[PBE0] MoO6Sc2 (P4_2/mnm): net moment = 0.00 μB per atom
[r²SCAN+rVV10] C26H32Cl2N4NiO2 (P-1): net moment = 0.03 μB per atom
[r²SCAN+U] FeMg3O8Si2 (P2_1/c): net moment = 0.29 μB per atom
[r²SCAN] LaSSe (P2_1/c): net moment = 0.00 μB per atom
[r²SCAN] B4CrFe2Mg (Pmmm): net moment = 0.00 μB per atom
[r²SCAN+U] Ba3FeO4 (R-3c): net moment = 0.00 μB per atom
[r²SCAN] GaPdSr4 (C2/c): net moment = 0.09 μB per atom
[r²SCAN+rVV10] Bi2Rb2S6U (C2/m): net moment = 0.00 μB per atom
[r²SCAN+rVV10] AlRbS4U (P-1): net moment = 0.29 μB per atom
[HSEsol] C14 Laves phase Cr2Ti: net moment = 0.06 μB per atom
[r²SCAN] BiCrO6Pa (P-31c): net moment = 0.00 μB per atom
[r²SCAN] Al3Gd2Ge4 (Cmce): net moment = 1.58 μB per atom
[r²SCAN+rVV10] C13H14Cl2CoN2 (P21/m): net moment = 0.00 μB per atom
[r²SCAN+rVV10] NiPdSr2 (R3m): net moment = 0.00 μB per atom
[r²SCAN+U] orthorhombic bismuth manganite: net moment = 0.80 μB per atom [lab value: BiMnO3 (monoclinic distorted perovskite, C2/c): saturation moment per atom 0.784 μB (magnetization)]
[r²SCAN+U] Mg5NiO6 (C2/m): net moment = 0.00 μB per atom